Calculated properties

Compound, Symmetry, Case, expt., Method, Remark, Result
SmMgIn, "P-62m, #189", -, -, r2SCAN, -, ε2^inter(3 eV) 12; ε2^inter(5 eV) 6.5
RhPSe, "P213, #198", Cl(Se), -, r²SCAN with HSE06 band edges, further charges may be stable, E(0/+1) - E_VBM 1.65 eV; E_CBM - E(0/+1) 0.20 eV
MnIn2CrO6, "P1, #1", -, -, HSE06, -, calculated minimum direct band gap 2.78 eV
tungsten dioxide, "P-6m2, #187", -, WO2 (P21/c): volume 11.09 Å³/atom (diffraction), r²SCAN+rVV10, -, volume per atom 12.3 Å3/atom
Ti3Sn7O20, "Cmmm, #65", -, -, r2SCAN, -, volume per atom 11.6 Å3/atom
Hf2ZrGe2C2, P-3m1, -, -, r2SCAN, -, bulk modulus K 161 GPa
4H-SiC, P63mc, Al on Si's site next to Cl on C's site, -, r2SCAN, -, Eb (positive if bound) for Al(Si)⁻¹ + Cl(C)⁺³ -> (Al(Si)–Cl(C))⁺² 1.97 eV; Eb (positive if bound) for Al(Si)⁻¹ + Cl(C)⁺² -> (Al(Si)–Cl(C))⁺¹ 1.60 eV; Eb (positive if bound) for Al(Si)⁻¹ + Cl(C)⁺¹ -> (Al(Si)–Cl(C))⁰ 1.31 eV; Eb (positive if bound) for Al(Si)⁻¹ + Cl(C)⁰ -> (Al(Si)–Cl(C))⁻¹ 0.91 eV; Eb (positive if bound) for Al(Si)⁻¹ + Cl(C)⁻¹ -> (Al(Si)–Cl(C))⁻² 0.62 eV
bismuth scandate, "R3c, #161", at 300 K, -, r2SCAN, -, "phonon thermal conductivity 3.2 W/mK; lattice thermal conductivity κ_pure of isotopically pure material 3.2 W/mK; lattice thermal conductivity at a crystallite size of 100 nm 2.4 W/mK; phonon thermal diffusivity Dph 1.3 mm²/s; CV/V 2.46 MJ/(m³ K); anharmonic linewidth/frequency (heat-capacity-weighted, %) 4.5"
TiTa14V3C9, "P3, #143", -, -, r2SCAN, -, volume per atom 13.3 Å3/atom
Cs3NpBr6, "P21/c, #14", -, -, r²SCAN+rVV10, -, total magnetic moment per atom 0.40 μ_B/atom
Sr3NiO4, R-3c, on the lattice of Ba3NiO4, -, HSE06, -, total magnetic moment per atom 0.25 μ_B/atom
Co3NiPt4, "I4/mmm, #139", -, -, r2SCAN, -, PDOS(EF) of cobalt 3d orbitals per eV per atom of Co 0.97; PDOS(EF) of nickel 3d orbitals per eV per atom of Ni 1.08; PDOS(EF) of platinum 5d orbitals per eV per atom of Pt 0.36
In4GaB3Sb8, "P3m1, #156", -, -, PET-OMAD-S (machine-learned potential), -, ω_max(Γ) of the simulation cell 507.1 cm-1; enthalpy of mixing ΔH_mix from the P3m1 end members InBSb2 and InGaSb2 7.595 meV/atom
CsAlF4, P-62m, -, -, r2SCAN, -, mean Bader effective charge QB of Cs 0.93 e; mean Bader effective charge QB of Al 2.64 e; mean Bader effective charge QB of F -0.89 e
HfCr4In3, "P4/mmm, #123", -, -, HSE06, doubtful: it relaxed to a cell whose proportions differ from the given one's by over 8%, C13 68.66 GPa; C33 82.01 GPa; C44 64.44 GPa; highest spin moment of any atom 4.152 μB; ν_VRH 0.327; polycrystalline longitudinal elastic wave velocity vl 3.781 km s⁻¹
VW3, "P4/mmm, #123", -, -, HSE12, -, lowest zone-center optical phonon frequency (negative if imaginary) 161.2 cm-1
SrAuP(1 0 0) surface, "Immm, #71", 6.4 Å film, -, PBEsol, -, work function φ 3.60 eV
"Fm-3m NaCl(100) on F-43m ZnSe(110), fit 2", -, -, -, r²SCAN+rVV10 with HSE06 band edges, -, valence band offset (NaCl relative to ZnSe) -2.39 eV; conduction band offset (NaCl relative to ZnSe) 1.96 eV
B8 ferrous oxide, "P63/mmc, #194", -, "bulk modulus 172 GPa (B8 (NiAs type), 900 K, nonstoichiometric FexO, high-pressure phase, extrapolated to zero pressure, diamond-anvil synchrotron XRD)", r²SCAN+rVV10, -, bulk modulus K 222 GPa
Pt2SnSe6, C2/m, -, -, r²SCAN+rVV10, without LO-TO splitting, highest-frequency Γ mode without LO–TO splitting 238 cm-1
YPd3, "I4/mmm, #139", -, -, r2SCAN, -, ρ × λ (worst axis) 21.4 ×10⁻¹⁶ Ω m²
Ba5MgGa2, "I4/mcm, #140", -, -, r2SCAN, -, total magnetic moment per atom 0.10 μ_B/atom
m-hafnia, -, Nb(Hf)–V(O) complex, -, PBE0, -, Eb (positive if bound) for Nb(Hf)⁻¹ + V(O)⁻² -> (Nb(Hf)–V(O))⁻³ 0.60 eV
USn4Se7, Cm, -, -, r²SCAN+rVV10, -, total magnetic moment per atom 0.17 μ_B/atom